Simulation summary

rhombohedral SnSb2Te in R3m, No. 160; r²SCAN; average C_abs/V of a small sphere in water (λ = 400–700 nm): 8.2 μm² per μm³
tetragonal SmPd2Sb2 in P4/nmm, No. 129; the free ion's multiplets; effective magnetic moment of the free f ion at 300 K: 1.6 μ_B
BN in P-6m2, sheet, 1 layer; optB88-vdW; cleavage energy E_cl: 0.5 J/m²
Ag3F8 in P-1; r²SCAN; E_hull (compound itself excluded from the hull): 11 meV atom⁻¹
CuGaPCl in I212121; PBEsol (remark: doubtful); total (electronic + ionic) dielectric constant: 21
tetragonal LaCuGa6 in P4/mmm, No. 123; r²SCAN; V/N: 19 Å^3/atom
cubic Li3Sb; LDA; V/N: 16 Å^3/atom; vs observed: volume = 17.75 Å³/atom (diffraction)
Si2H6Te in Pnn2; r2SCAN+rVV10; volumetric mass density: 2.15 g cm⁻³; E_hull (compound itself excluded from the hull): 10 meV atom⁻¹; E_coh: 2.91 eV per atom